Simulation summary

crystal  symmetry  case  lab value  functional  remark  result
TbIrSi3  I4mm  -  -  r²SCAN  -  volume 17.1 Å³/atom
LaCoPoO6  P312  +1.5% biaxial strain in the (0001) plane  -  PET-MAD-S 1.6 (machine-learned potential)  -  volume 13.8 Å³/atom
hexagonal zinc selenide  -  -  -  r2SCAN+rVV10  -  net moment 0.00 μB/atom
ZrCu3Ge2  C2/m  -  -  r²SCAN  -  reflectance (450 nm) 49 %; reflectance (550 nm) 52 %; reflectance (633 nm) 52 %; reflectance (650 nm) 51 %
SrBi2Nb2O9  Cmc21  -  band gap = 3.43 eV (powder, UV-visible absorption edge)  vdW-DF-cx  -  calculated band gap 2.38 eV
GaSiPS  P3m1  300 K  -  r2SCAN+rVV10  -  median speed (heat carriers along the worst direction) 1.4 km/s; median lifetime (heat carriers along the worst direction) 86 ps
InGaAs2(110) with a Cu overlayer  -  -  -  r2SCAN with HSE06 band edges  this method failed a lab check: a barrier's change between two contacts on one III–V crystal; this method failed a lab check: a barrier's change between two nitrides or other such compounds on Si or Ge  hole barrier 0.55 eV
1T-GeS2  P-3m1  -  -  perturbation theory (r2SCAN)  -  electronic permittivity, as AMSET was given it 7.8
a-Ge23Sb18Te18Se41 (at.%)  -  -  -  r2SCAN+rVV10  a learned potential made the glass; its conductivities tend to be high  Cahill-Pohl minimum thermal conductivity at 300 K 0.28 W/(m K); Cahill-Pohl minimum thermal conductivity at high temperature 0.28 W/(m K); longitudinal speed of sound 2.36 km/s; transverse speed of sound 1.29 km/s
Ba2Lu2O5  P4/mmm  P = 12 GPa  -  r²SCAN  -  volume 15.6 Å³/atom
CsAs2Se4  P-1  -  -  r2SCAN+rVV10  -  field gradient Vzz (Cs) -5.59 ×10²¹ V/m²; field gradient's asymmetry (Cs) 0.25; quadrupole coupling size (Cs) 0.463 MHz; highest NQR line (Cs) 0.099 MHz
LaNiZnGa2  Imm2  -  -  r²SCAN  -  permittivity at 633 nm (ε1) -3.8; permittivity at 633 nm (ε2) 16
Ag2HfTe3  C2/m  (40-1) surface, ending in Te over half a plane of Ag and Te, from the bulk band edges  -  r2SCAN+rVV10  -  surface ionization energy 4.97 eV
Ba2GaSnAs  P21/m  -  -  HSE06 with spin–orbit coupling  -  undoped conductivity over relaxation time (300 K) 0.046 ×10¹⁸ per Ω m s; undoped conductivity over relaxation time (600 K) 0.94 ×10¹⁸ per Ω m s; undoped conductivity over relaxation time (900 K) 3.1 ×10¹⁸ per Ω m s
tetrarooseveltite (bismuth arsenate)  -  biaxially strained by -1.5% in the (110) plane  -  GGA-PBEsol  -  energy relative to the unstrained cell 3.567 meV/atom; mean in-plane stress, positive in tension -3.046 GPa
Al2Te2S  Cc  -  -  PET-MAD, harmonic, on a structure that the potential relaxed and DFT didn't  -  lowest optical phonon at Γ (negative if imaginary) by a learned potential 49 cm⁻¹; highest phonon at Γ without the LO shift by a learned potential 439 cm⁻¹; lowest phonon among the waves that double the cell (negative if imaginary) by a learned potential 25 cm⁻¹; most imaginary phonon (negative, or 0 if there is none) by a learned potential 0 cm⁻¹; top of the phonon spectrum by a learned potential 445 cm⁻¹; mean phonon frequency by a learned potential 208 cm⁻¹